Simulation summary

At the r2SCAN+rVV10 level, Ag$_2$CuAsSe$_4$ [I-42m, #121] shows a volume of 23.9 Å³ per atom.
At the r2SCAN meta-GGA level, Cs3Bi2F9 [P321] shows a hole mass (in the ab plane) of 1.1 m_e and a hole mass (along c) of 5.8 m_e.
At the r2SCAN meta-GGA level, glassy (HfO$_2$)$_{0.578}$(SiO$_2$)$_{0.299}$(Al$_2$O$_3$)$_{0.07}$(ZrO$_2$)$_{0.053}$ (remark: a learned potential made the glass) shows a static dielectric constant of 11.730.
At the r2SCAN+rVV10 with HSE06 band edges level, P-3m1 Ge2Sb2Te5(0001) on R-3m Sb2Te3(0001), fit 2 shows a valence offset (film less substrate) of 0.104 eV and a conduction offset (film less substrate) of 0.225 eV.
According to r2SCAN+rVV10, La$_2$Y$_2$CBi$_2$ [I4/mmm, #139] has a wavelength (dip in reflectance) of 720 nm and a reflectance (dip in reflectance) of 30 %.
At the HSE06 hybrid DFT level, a random solid solution of Ta$_2$V$_{0.917}$Ni$_{0.083}$O$_6$ [P4$_2$/mnm, #136] shows a calculated band gap of 1.55 eV.
According to r2SCAN meta-GGA, a S$_{\mathrm{B}}$ center in CrB-type nickel monoboride (1 in 12) has a lattice constant a of 3.031 Å, a lattice constant b of 7.343 Å, a lattice constant c of 2.987 Å, a mean distance from the doped site to its 2 nearest neighbours of 1.921 Å and a change in volume per atom of 5.252 %.
According to r2SCAN meta-GGA, BaCu$_2$GeS$_4$ [P3$_1$21, #152] (remark: signs depend on the cell's orientation) has a piezoelectric stress coefficient (e11) of 0.07 C/m² and a piezoelectric stress coefficient (e14) of -0.04 C/m².
At the r2SCAN meta-GGA level, AgAlGeO4 [I-4] shows an elastic constant (C16) of 2.4 GPa.
According to r2SCAN+rVV10 with HSE06 band edges, the monoclinic TiO(201)/β-BaCu$_4$S$_3$(011) interface (remark: this method failed a lab check: a barrier's change between two metals on one substrate) has an electron barrier of 0.13 eV and a hole barrier of 0.74 eV.
At the HSE06 hybrid DFT level, C$_{14}$H$_{15}$FN$_4$O$_4$ [P-1, #2] shows a calculated band gap of 4.13 eV.
According to r2SCAN meta-GGA, crystalline MgTa on amorphous Al2O3 with 7 O/nm² between them (remark: a learned potential made the glass; this method failed its lab check) has an effective work function of 3.373 eV.
At the r2SCAN meta-GGA level, a Hf$_{\mathrm{Zr}}$ center (4-fold site) in Zr$_3$Ge$_2$ [P4/mbm, #127] (1 in 18) shows a lattice constant a of 7.208 Å, a lattice constant c of 3.745 Å, a mean distance from the doped site to its 4 nearest neighbours of 2.821 Å and a change in volume per atom of -0.210 %.
At the r2SCAN with HSE06 band edges level, a Sn$_{\mathrm{Bi}}$ center in YBiO$_3$ [R3c, #161] (in the growth that favours it most) shows a formation energy with Fermi level at valence band top (charge 0) of 2.18 eV and a formation energy with Fermi level at valence band top (charge -1) of 4.15 eV.
Measurements on Cs2NaFeCl6 (Fm-3m) find an ordered moment of 3.4 μB (for Fe, 1.5 K, neutron powder diffraction). According to HSE06 hybrid DFT, elpasolite cesium sodium iron chloride has a sizes of the largest moments within atomic spheres (Fe) of 4.13 μB.
At the PET-OMat-S (machine-learned potential) level, half-Heusler TiPtGe [F-43m, #216] (+1% uniaxial strain along [001]) shows a lowest optical phonon at the zone centre (negative if imaginary) of 187.3 cm⁻¹.
According to r2SCAN+rVV10, NiTh$_6$Cl$_{15}$ [Im-3m, #229] has a mean Bader charge (Ni) of -2.40 e, a mean Bader charge (Th) of 2.18 e and a mean Bader charge (Cl) of -0.71 e.
According to HSE06 hybrid DFT, CuCd$_2$GaSe$_4$ [I-4, #82] has a calculated smallest direct gap of 1.225 eV.
According to r2SCAN meta-GGA, Ti$_2$V$_4$C$_3$S$_3$ [C2/c, #15] has a nearest neighbours (V–C) of 2.07 Å, a nearest neighbours (Ti–C) of 2.12 Å and a nearest neighbours (Ti–S) of 2.47 Å.
At the r2SCAN meta-GGA level, MoPd$_3$ [R-3m, #166] shows an interband ε2 (0.5 eV) of 77, an interband ε2 (0.75 eV) of 56, an interband ε2 (1 eV) of 56, an interband ε2 (1.25 eV) of 52, an interband ε2 (1.5 eV) of 43 and an interband ε2 (2 eV) of 33.
At the DFT (PBEsol) level, the (10-10) facet of Sc$_4$PdNi$_2$Zn [R-3m, #166] (3.9 Å film) shows a surface energy of 1.53 J/m².
According to r2SCAN+U, elpasolite K$_2$NaFeF$_6$ (remark: has imaginary modes) has a most imaginary phonon frequency of -38 cm-1, a highest phonon frequency of 564 cm-1 and a highest longitudinal phonon frequency at gamma of 564 cm-1.
At the DD-RSH-CAM level, As vacancy in AuGeAs [C2] (remark: further charges may be stable) shows a transition level above valence band (+1/0) of 0.26 eV and a transition level below conduction band (+1/0) of 0.00 eV.
At the r2SCAN meta-GGA level, LiTbGe [P-62m, #189] shows a sunlight absorbed by an opaque piece of 52 %, a daylight through a 10 nm film of 21 %, a width of hyperbolic range of 0.00 eV and a mean interband ε2 from 800 to 2500 nm of 12.
At the r2SCAN+rVV10 shifted to the HSE06 gap level, C$_3$H$_5$N [Pnma, #62] shows a refractive index at long wavelengths of 1.57, an electronic permittivity of 2.46, a refractive index at 589 nm of 1.58, a birefringence at long wavelengths of 0.220, a birefringence at 589 nm of 0.232 and a Abbe number of 58.
According to PET-MAD-S 1.6 (machine-learned potential), ScInCdAl [Pmmm, #47] has a bulk modulus of 70 GPa.
At the r2SCAN meta-GGA level, Y$_4$GeN$_3$ [P6$_3$/mmc, #194] shows a shear modulus of 91.1 GPa, a Young's modulus of 223 GPa, a Poisson ratio of 0.22, a density of 5.78 g/cm³, a hydrostatic bulk modulus of 133 GPa and a universal anisotropy index of 0.00.
According to r2SCAN+rVV10 shifted to the HSE06 gap, Rb$_2$HoYSe$_4$ [P2/m, #10] has a refractive index at 589 nm (perpendicular to the ab plane) of 2.31, a refractive index at 589 nm (along b) of 2.44 and a refractive index at 589 nm (along a) of 2.44.
At the r2SCAN+rVV10 level, Ca$_4$SnSe$_5$ [C2/m, #12] shows a volume of 26.2 Å³ per atom.
In experiments on WO3 (Pbcn), the density is 7.16 g/cm³ (rhombic). In experiments on WO3 (P21/c), the smallest direct gap is 3.5 eV (direct optical gap, photoelectrochemical). At the HSEsol level, orthorhombic tungstia [Pbcn, #60] shows a calculated least direct gap of 2.74 eV and a density of 7.17 g/cm³.
At the r2SCAN meta-GGA level, a Ca$_{\mathrm{Sr}}$ center in SrFe$_2$OSe$_2$ [Pmmn, #59] (1 in 4) (remark: not the ground state) shows a substitution energy of 0.23 eV.
According to N12, FeNi$_2$Te$_4$ [C2/m, #12] (at 5 GPa) (remark: doubtful: the average over energy may be far from the value at the Fermi level itself, and can even change the other way) has a density of states within about 0.2 eV of the Fermi level of 0.732 states/eV per atom.